Computed values

MgZnSeS in P3m1, no. 156, selenium-on-sulfur antisite (SeS), growth conditions giving the lowest defect formation energy
functional: r²SCAN with HSE06 band edges
remark: Its formation energy is below zero at every Fermi level, so either the crystal takes up this defect in bulk, or a competing phase that would limit it isn't listed
ΔH_f (E_F = E_VBM + E_g/2): -0.26 eV

Cu2CdSiSe4 in I-42m, no. 121
functional: r²SCAN+D3(BJ)-ATM
volume: 22.1 Å³/atom

Mn5Si3-type V5Si3, substitutional titanium on the vanadium site (Ti_V) (15-fold site), 1-in-20 replacement
functional: PBEsol
substitution energy: -0.77 eV

Mg2Sn3O8 in C2/m
functional: r2SCAN
elastic tensor component C11: 171 GPa
elastic tensor component C12: 50.7 GPa
elastic tensor component C13: 85.7 GPa
elastic tensor component C22: 303 GPa
elastic tensor component C23: 95.2 GPa
elastic tensor component C33: 265 GPa

MnSc2VO6 in P1, no. 1, T = 600 K
functional: r²SCAN+U
lattice thermal conductivity along the a axis within a single 100 nm grain: 3.3 W/m·K
lattice thermal conductivity along the b axis within a single 100 nm grain: 3.1 W/m·K
lattice contribution to the thermal conductivity along c within one grain of size 100 nm: 3.0 W/m·K

MnPd2Sn4 in R-3m, no. 166
functional: r2SCAN
⟨V_Bader⟩(Mn): 14.7 Å³
⟨V_Bader⟩(Pd): 20.8 Å³
⟨V_Bader⟩(Sn): 23.8 Å³

Ca2CrWO6 in P-1
functional: r²SCAN+U
valence-band separation E_v1 − E_v2 within the VBM spin channel: 1.35 eV

Sb2Te2S in R-3m, no. 166
functional: rev-vdW-DF2
density: 5.91 g cm⁻³
formation energy ΔE_cp relative to the most competing phases: -8 meV per atom

inverse spinel Zn2SnO4 in P4122, no. 91, substitutional aluminum on the zinc site (AlZn), Wyckoff 4a (0, 0.22, 0), at the chemical potential limit that most favors the defect
functional: r²SCAN with HSE06 band edges
ΔH_f (E_F = E_VBM + E_g/2): -1.07 eV

LiMnP in P4/nmm, no. 129
functional: r2SCAN
mean Bader charge on lithium atoms: 0.89 e
mean Bader charge on manganese atoms: 0.72 e
mean Bader charge on phosphorus atoms: -1.60 e

InGaTe3 in Cc, no. 9
functional: r²SCAN+SOC
remark: The undoped crystal's own electrons and holes change the coefficient by 10 μV/K or more up to 10¹⁸ per cm³ at 900 K, and the second set's often at heavier doping and lower temperature too. Those values hang on the gap, and on giving electrons and holes the same relaxation time. r2SCAN usually makes a gap too narrow. HSE06 gives these bands a gap of 1.18 eV
S (undoped, highest-σ direction, 600 K): -53 μV/K
S (undoped, highest-σ direction, 900 K): -146 μV/K
Seebeck coefficient S of the undoped material at 600 K along the axis of second-highest conductivity: -250 μV/K
Seebeck coefficient S of the undoped material at 900 K along the axis of second-highest conductivity: -130 μV/K
Seebeck coefficient S of the undoped material at 600 K along the principal axis of lowest conductivity: -30 μV/K
Seebeck coefficient S of the undoped material at 900 K along the principal axis of lowest conductivity: -62 μV/K

C17H16O2 in P21, no. 4
functional: r²SCAN+rVV10
CBM effective mass: 13.00 m₀

ordered Mg0.5Zn0.5S in Cm, no. 8
functional: r2SCAN
ω_max: 418 cm^-1
highest LO phonon frequency at Γ: 418 cm^-1
mean phonon frequency: 231 cm^-1
Debye temperature θ_D from the average phonon frequency: 443 K
vibrational energy at 0 K: 42.9 meV per atom

monoclinic Ga2O3, carbon–magnesium defect pair (CO–MgGa)
functional: r2SCAN
(0/−) defect level above the top of the valence band: 2.50 eV
(−/2−) defect level above the top of the valence band: 2.81 eV

Ta4WMoAg2 in Amm2, no. 38
functional: PBEsol
bulk modulus B: 208 GPa

Zr2Ni2Sn in Cmmm, no. 65
functional: r2SCAN
E_form: -0.57 eV per atom

GaAs0.4375Sb0.5625/InAs0.9375Sb0.0625 on GaSb(110)
functional: HSE06+SOC
E_c(InAs0.9375Sb0.0625) - E_c(GaAs0.4375Sb0.5625): -0.271 eV
E_v(GaAs0.4375Sb0.5625) - E_v(InAs0.9375Sb0.0625): 0.417 eV
computed band gap of GaAs0.4375Sb0.5625: 0.0642 eV
computed band gap of InAs0.9375Sb0.0625: 0.209 eV

andradite (Ca3Fe2Si3O12)
functional: r²SCAN+U
average frequency weighted by the Ca partial VDOS: 234 cm^-1
average frequency weighted by the Fe partial VDOS: 254 cm^-1
average frequency weighted by the Si partial VDOS: 572 cm^-1
average frequency weighted by the O partial VDOS: 490 cm^-1

CuGaSeS in I212121, no. 24, substitutional fluorine on the selenium site (FSe)
functional: HSE06
(+/−) defect level above the top of the valence band: 1.10 eV
(+/−) defect level below the bottom of the conduction band: 0.64 eV

Na2PdClBr3 in Amm2, no. 38
functional: HSE06
computed energy band gap: 2.10 eV

rock-salt SnTe in Fm-3m
functional: r²SCAN+rVV10
volume: 31.7 Å³/atom
experiment: volume = 31.55 Å³/atom (diffraction)

Rb4Au2O in I4/mmm
functional: r2SCAN
bulk modulus B: 14 GPa

CaAgSn3 in I4mm, no. 107
functional: PET-OMat-S (machine-learned potential)
E_form: -0.22 eV per atom

BaMo2(P2O7)2 in C2/c, no. 15, T = 600 K
functional: r²SCAN+U
κ_L: 1.1 W/m·K
isotope-pure lattice thermal conductivity (LTC): 1.1 W/m·K
phonon thermal conductivity κ_ph in grains of size 100 nm: 1.0 W/m·K
lattice thermal diffusivity: 0.40 mm²/s
C_V: 2.68 MJ/(m³ K)
heat-capacity-weighted anharmonic linewidth (% of frequency): 5.7

Cu2SnSiCl12 in P-1, no. 2
functional: LDA+U
net spin moment: 0.13 μ_B/atom

CuFeS2 in I-42d, no. 122
functional: PBE
Fe spin moment: 2.95 Bohr magnetons
experiment: ordered moment = 3.85 μB (for Fe)

KInAs2O7 in P-1, no. 2
functional: r²SCAN shifted to the HSE06 gap
RI (long-wavelength limit): 1.69
clamped-ion dielectric permittivity ε(∞): 2.84
index of refraction at 589 nm: 1.71
Δn(λ → ∞): 0.010
Δn at 589 nm: 0.011
Abbe no.: 47

Li2TaNbS4 in P-6m2, no. 187
functional: r2SCAN
computed min. direct gap (incl. SOC): 1.32 eV

VMoSi3Ge in Cm, no. 8
functional: LDA
density of states within about 0.2 eV of the Fermi energy: 0.347 states/eV per atom

YSiGe in P-6m2, no. 187, P-6m2 ordered phase, 33% dissimilar pairs
functional: r²SCAN+SOC
remark: doubtful
density of states within about 0.4 eV of the Fermi energy: 0.507 states/eV per atom

Ni5In in Cmmm, no. 65
functional: PBEsol
minimum optical phonon frequency ω_min at the Γ point (imaginary modes negative): 130.6 cm^-1

SrTiV2O8 in C2/m, no. 12, electron transport
functional: r²SCAN+SOC
Seebeck coefficient α for a doping density of 1e+18/cm³ at 900 K: -686 μV/K
Seebeck coefficient α for a doping density of 1e+19/cm³ at 900 K: -488 μV/K
Seebeck coefficient α for a doping density of 1e+20/cm³ at 900 K: -291 μV/K
Seebeck coefficient α for a doping density of 1e+21/cm³ at 900 K: -107 μV/K